First-principles data

Calculations on Na3Sc3RuO8 [R-3m] with r²SCAN yield a Sc 3d orbital occupancy per atom of 1.2, a Sc 3d-band center vs. VBM (occupied states) of -4.36 eV, a Ru 4d orbital occupancy per atom of 5.9, a Ru 4d-band center vs. VBM (occupied states) of -3.94 eV, an O 2p orbital occupancy per atom of 5.0 and an O 2p-band center vs. VBM (occupied states) of -3.92 eV.
With HSE06, we obtain for hafnium substituting for samarium (Hf_Sm) in orthorhombic Sm(SeO3)Cl [No. 62] (remark: 4f levels left out) an E(−/+) - E_VBM of 3.95 eV and an E_CBM - E(−/+) of 2.09 eV.
With r²SCAN, we obtain for LiCu5Pt6O12 [P2/m] a heat of formation of -0.73 eV atom⁻¹.
Calculations on Ca3Al2As4 [C2/c] (+1.2% biaxial strain in the (010) plane) with r²SCAN (remark: without LO-TO splitting) yield a maximum zone-center phonon frequency (no LO-TO splitting) of 362 cm^-1.
Calculations on cubic Ra6NpO8 [No. 225] with r²SCAN yield a density of states at the Fermi level with spin-orbit coupling of 0.11 per eV per atom.
Calculations on Na6MnI2Br6 [Fm-3m] with r2SCAN+U+rVV10 yield an atomic volume of 29.3 Å^3/atom.
With r2SCAN shifted to the HSE06 gap, we obtain for orthorhombic Sb5O6(PO4) [No. 19] a zero-frequency electronic refractive index of 2.08, an optical dielectric constant of 4.34, a n at 589 nm of 2.15, an optical birefringence (λ → ∞) of 0.064, a birefringence at a wavelength of 589 nm of 0.072 and a constringence of 22.
With r2SCAN+rVV10, we obtain for amorphous (TiO2)0.87(SiO2)0.093(Nb2O5)0.036 (remark: a learned potential made the glass) a glass-limit thermal conductivity at 300 K from Cahill's formula of 1.2 W m-1 K-1, a Cahill-Pohl lower limit to the thermal conductivity at high T of 1.5 W m-1 K-1, a longitudinal acoustic (LA) sound velocity vLA of 6.52 km/s and a vT of 3.51 km/s.
With r2SCAN+rVV10, we obtain for rhombohedral InIrSe3(0001) [No. 148] (terminated by half a plane of In, with 3 Se beneath) a surface formation energy of 0.48 J/m2.
With r2SCAN with HSE06 band edges, we obtain for a cadmium vacancy (V_Cd) in monoclinic Cd2(SO4)(OH)2 [No. 15] (defect formation energy minimized over growth conditions) an E_f(q = +2, EF = E_VBM) of 2.86 eV, an E_f(q = +1, EF = E_VBM) of 2.40 eV, an E_f(q = -1, EF = E_VBM) of 5.33 eV and an E_f(q = -2, EF = E_VBM) of 7.91 eV.
Calculations on AlB2-type ScB2 [P6/mmm] with HSE03 yield an atomic volume of 10.0 Å^3/atom. In the lab, it shows a volume of 10.08 Å³/atom (diffraction).
With r²SCAN, we obtain for the (10-11) surface of Al3As5O12 [R3] a surface formation energy of 0.42 J/m2.
With r²SCAN, we obtain for tetragonal YAgIn3 [No. 107] a bare conduction-electron plasma energy Ep of 3.91 eV, a lowest unscreened intraband plasma energy over electric-field directions of 2.65 eV, a position of the lowest plasmon resonance of 11.48 eV, a quasi-static Q_LSPR (−ε1/ε2) at 633 nm of 0.12, a solar absorptance of an opaque sample of 37 % and a visible light transmittance of a 10 nm film of 14 %.
With r2SCAN+rVV10, we obtain for the Si(100) [Fd-3m]/CaP(10-10) [P-62m] interface an interfacial work of separation of 1.98 J/m2, a closest atomic contact across the interface of 2.27 Å and an interface dipole potential of 1.99 eV.
With r²SCAN, we obtain for hexagonal Cr4GeAsN2 [No. 187] (remark: metallic, and in good metals electrons carry most of the heat) a K/μ of 1.73, a vl of 6.48 km/s, a shear sound velocity of 3.70 km/s, a vm of 4.11 km/s, a Debye temperature TD of 535 K and a minimum phonon thermal conductivity of 1.5 W m-1 K-1.
Calculations on a neutral phosphorus-on-chromium antisite (P_Cr) in monoclinic CrPO5 [No. 9] (28-atom supercell) with r2SCAN+rVV10 yield a total spin moment ms of the cell of 3 μ_B and a largest on-site spin moment of 0.941 μ_B.
Calculations on tetragonal TiCr2Ga5 [No. 139] with PBEsol+DMFT (remark: not the ground state) yield a calculated bandgap energy of 0.00 eV.
With r²SCAN, we obtain for G-phase Hf6Ni16Ge7 an rms atomic displacement of hafnium per Cartesian direction at 298 K of 0.064 Å, an rms atomic displacement of nickel per Cartesian direction at 298 K of 0.070 Å and an rms atomic displacement of germanium per Cartesian direction at 298 K of 0.065 Å.
With PBEsol, we obtain for Hg3Al3S3IBr2 [P31m] (remark: doubtful) a direction-averaged optical dielectric constant of 7.027 and an isotropically averaged refractive index n(λ → ∞) of 2.651.
With r²SCAN, we obtain for orthorhombic Sc2MgIn3 [No. 65] a DOS at EF of 0.61 per eV per atom.
With r²SCAN, we obtain for PdNbO4 [I41md] a total magnetic moment per atom of 0.17 Bohr magnetons per atom.
Calculations on tetragonal Y4RuAg3 [No. 123] with r²SCAN yield an interband contribution to ε2 at 3 eV of 7.5 and an interband contribution to ε2 at 5 eV of 7.0.
Calculations on monoclinic La2CoCrO6 [No. 14] (at a temperature of 300 K) with r2SCAN+U yield a κL along a in a single 100 nm grain of 3.8 W m-1 K-1, a b-axis κph within one 100 nm crystallite of 3.9 W m-1 K-1 and a κL along c in a single 100 nm grain of 3.4 W m-1 K-1.
With r2SCAN with HSE06 band edges, we obtain for Ti on Si's site in Si2ON2 [Cmc21] (in the growth that favours it most) an E_f(q = 0, EF = E_VBM) of 1.42 eV, an E_f(q = -1, EF = E_VBM) of 6.08 eV, an E_f(q = -3, EF = E_VBM) of 18.53 eV and an E_f(q = -4, EF = E_VBM) of 26.09 eV.
Calculations on orthorhombic YRh2Bi2 [No. 59] with r²SCAN yield an interband contribution to ε2 at 0.5 eV of 38, an interband contribution to ε2 at 0.75 eV of 33, an interband contribution to ε2 at 1 eV of 31, an interband contribution to ε2 at 1.25 eV of 24, an interband contribution to ε2 at 1.5 eV of 25 and an interband contribution to ε2 at 2 eV of 20.
Calculations on monoclinic Ca4DyO(BO3)3 [No. 8] (at a temperature of 300 K) with r²SCAN yield a third- to second-order force ratio F3/F2 in percent at classical thermal displacements of 14.
With r2SCAN+rVV10, we obtain for monoclinic La4IrAsSe2 [No. 10] a C46 of -5.9 GPa.
Calculations on monoclinic Ba2Ag2HfSe5 [No. 12] with r2SCAN+rVV10 yield a density-of-states mass of conduction electrons of 0.66 mₑ, a CB effective density of states at 300 K of 1.4e+19 cm^-3, an energy distance from the lowest conduction band to the next of 1.34 eV, an effective mass of holes of 0.44 mₑ, a hole DOS mass mdh of 0.53 mₑ and a VB effective density of states at 300 K of 9.8e+18 cm^-3.
Calculations on CaPd3O6 [Cmmm] with r²SCAN yield a B0 of 187 GPa.
With r²SCAN, we obtain for trigonal K3InW2O9 [No. 164] an electron eff. mass (ab plane) of 0.85 mₑ and an electron effective mass along [001] of 1.9 mₑ.
With dielectric-dependent PBE0, we obtain for Si covered by a-Si0.8In0.2O1.9 (remark: a learned potential made the glass; this method failed its lab check) a calculated energy gap of the insulator of 7.092 eV.
With r²SCAN, we obtain for rhombohedral YCo3Si7 [No. 167] a plasma energy of 2.03 eV, a root-mean-square Fermi velocity of 3.49 ×10⁵ m/s, a λ × ρ0 of 47.5 ×10⁻¹⁶ Ω m², a ħω_p,min of 1.43 eV, a largest principal plasma frequency of 2.27 eV and a best-axis ρλ of 38.0 ×10⁻¹⁶ Ω m².